- PtHI (Ama2): r²SCAN+rVV10 Pt 5d orbital occupancy per atom 8.9, occupied Pt 5d band centre relative to the VBM -2.48 eV, H 1s orbital occupancy per atom 1.0, occupied H 1s band centre relative to the VBM -6.15 eV, I 5p orbital occupancy per atom 5.1, occupied I 5p band centre relative to the VBM -2.71 eV
- hexagonal ScAl3C3 (P6_3/mmc, hexagonal), interstitial H: r²SCAN with HSE06 band edges donor level (+1/0) above Ev 0.74 eV, donor level (+1/0) below Ec 0.00 eV
- triclinic potassium tetraborate (P-1, triclinic): r2SCAN meta-GGA magnetization M 0.0 Bohr magnetons per atom
- triclinic CuC3N2H4Cl3 (P-1, triclinic): HSE06 hybrid DFT largest sphere-integrated Cu moment magnitude 0.66 μ_B
- reedmergnerite (NaSi3BO8): HSEsol volume 11 Å^3/atom; vs experimental value: volume = 11.33 Å³/atom (diffraction)
- CuNi3O4 (C2/m): r²SCAN+U heat of formation -1.1 eV per atom
- SrY4Al5 (P4/mmm): r2SCAN meta-GGA C11 72.2 GPa, C12 47.3 GPa, C13 47.4 GPa, C33 75.0 GPa, C44 60.6 GPa, C66 64.9 GPa
- monoclinic K2NaFeH6 (C2/c, monoclinic): r2SCAN meta-GGA heat of formation -0.2 eV per atom
- orthorhombic barium zinc fluoride (Cmc2_1, orthorhombic), 1s core orbital of fluorine, reference: LiF, in space group 225: r2SCAN meta-GGA core-electron binding energy shift (ΔCEBE) 0.46 eV, core-level shift in the initial-state approximation 1.42 eV, BE shift due to core-hole screening -0.97 eV
- hexagonal Zr5Ge3(10-10)/monoclinic YTaO4(001) interface: r²SCAN+rVV10 with HSE06 band edges (remark: this method failed a lab check: a barrier's change between two metals on one substrate) electron barrier height 1.12 eV, hole barrier height 4.51 eV
- orthorhombic Y2Pd2Ga (Immm, orthorhombic): r2SCAN meta-GGA ρλ product along the least favorable axis 32.4 ×10⁻¹⁶ Ω m²
- orthorhombic Fr8ZrSnTe8 (Amm2, orthorhombic): r2SCAN meta-GGA heat of formation -1.1 eV per atom
- monoclinic Sr2SnI6 (C2/m, monoclinic), -1.5% biaxial strain parallel to (001): HSE06+D3(BJ) calculated VBM–CBM gap 3.0 eV
- trigonal ordered Cs1.5Rb0.5KBi (P3m1, trigonal): r²SCAN+rVV10 phonon free energy at 50 K 7 meV/atom, phonon free energy at 100 K -6 meV/atom, phonon free energy at 200 K -50 meV/atom, phonon free energy at 298 K -106 meV/atom, phonon free energy at 600 K -322 meV/atom, phonon free energy at 1000 K -669 meV/atom
- orthorhombic Ra3ThS7 (Imm2, orthorhombic): r²SCAN+rVV10 shifted to the HSE06 gap long-wavelength refractive index 2.22, electronic part of the relative permittivity (εel) 4.95, real part of the complex refractive index at 589 nm 2.32, optical anisotropy Δn in the long-wavelength limit 0.069, birefringence Δn at 589 nm 0.075, reciprocal dispersive power 17
- Ag3PSe4 (Pmn21), Ag vacancy, site 4b at 0.2 0.28 0.38: HSE06 hybrid DFT acceptor level (0/−1) above Ev 0.11 eV, acceptor level (0/−1) below Ec 1.29 eV
- monoclinic Cu3Au7 (C2/m, monoclinic): r2SCAN meta-GGA mean Cu Bader volume 11.3 Å3, mean Au Bader volume 17.8 Å3
- monoclinic Ga2AlCrSe6 (C2/c, monoclinic): r2SCAN meta-GGA hole effective mass perpendicular to the bc plane 0.37 m_0, b-axis hole effective mass 1.8 m_0, hole effective mass along [001] 3.4 m_0
- bismuth oxyiodide, 2D form: DFT (PBEsol) ionization potential (IP) 6.3 eV
- tetragonal ordered Mg0.5Zn0.5Ir2Ga (P4/mmm, tetragonal): r2SCAN meta-GGA real part of the relative permittivity at 633 nm 2.8, imaginary relative permittivity (2nk) at 633 nm 12
- NaCl-type manganese telluride: r2SCAN meta-GGA magnetization M 0.0 Bohr magnetons per atom
- In0.4375Al0.125Ga0.4375P/GaAs heterostructure on GaAs(110): HSE06 + SOC conduction band lineup (GaAs measured from In0.4375Al0.125Ga0.4375P) -0.279 eV, valence band lineup (In0.4375Al0.125Ga0.4375P measured from GaAs) -0.537 eV, calculated energy gap of In0.4375Al0.125Ga0.4375P 2.121 eV, calculated energy gap of GaAs 1.304 eV
- ZrCuGaGe (P4/nmm): r2SCAN meta-GGA 4d-projected local density of states at the Fermi level per eV per zirconium atom 1.00, 3d-projected local density of states at the Fermi level per eV per copper atom 0.14, 4s-projected local density of states at the Fermi level per eV per gallium atom 0.032, 4p-projected local density of states at the Fermi level per eV per gallium atom 0.39, 4s-projected local density of states at the Fermi level per eV per germanium atom 0.034, 4p-projected local density of states at the Fermi level per eV per germanium atom 0.19
- tetragonal YZnSbO (P4/nmm, tetragonal), temp. 300 K: r2SCAN meta-GGA median group velocity vg of the heat carriers in the most thermally resistive direction 2.0 km/s, median relaxation time τ of the heat carriers in the most thermally resistive direction 26 ps
- monoclinic Fe3O2F4 (C2, monoclinic): r²SCAN+U Weiss temperature θW -682 K
- Mg3Cu2Zn (P4/mmm): r2SCAN meta-GGA (remark: metallic, and in good metals electrons carry most of the heat) B/G ratio 1.95, longitudinal sound velocity 5.04 km/s, transverse speed of sound 2.78 km/s, average speed of sound 3.10 km/s, Debye temp. 367 K, minimal lattice thermal conductivity (k_min) 0.93 W m-1 K-1
- monoclinic Sr2DyRuO6 (P2_1/c, monoclinic): r2SCAN meta-GGA mean Sr Bader volume 16.4 Å3, mean Dy Bader volume 12.8 Å3, mean Ru Bader volume 9.7 Å3, mean O Bader volume 13.6 Å3
- F-43m GaSb(100) on I-42d CuInTe2(001), fit 2: r²SCAN+rVV10 with dielectric-dependent hybrid r²SCAN band edges (remark: not checked against measurements) valence band lineup (GaSb measured from CuInTe2) 0.00 eV, conduction band lineup (GaSb measured from CuInTe2) -0.21 eV
- zinc telluride, Cl_i diffusion, singly positive: r2SCAN meta-GGA (remark: The final single points moved r2SCAN's barrier by -0.15 eV, so it depends on the k-points, or on which electronic state a run finds) migration barrier for 3D percolation 0.57 eV
- rhombohedral InGa2B2Bi5 (R3m, rhombohedral), at the lattice parameters of InGa2B2Sb5: PET-MAD-S 1.6 (machine-learned potential) lowest zone-centre optic mode frequency (negative when imaginary) 19.75 cm-1
- tetragonal Mg2Sc2Pt4B (I4/mmm, tetragonal): DFT (PBEsol) (remark: doubtful: the cell is unstable against strain in DFT) elastic constant C11 127.9 GPa, elastic constant C12 158.8 GPa, elastic constant C13 103.5 GPa, elastic constant C33 201.8 GPa, elastic constant C44 22.44 GPa
- monoclinic SnGeOF2 (C2/m, monoclinic): r²SCAN+rVV10 me* along b 0.87 m_0, electron m* at 18° relative to the c axis 0.98 m_0, electron effective mass at 18° from the normal to the bc plane 3.4 m_0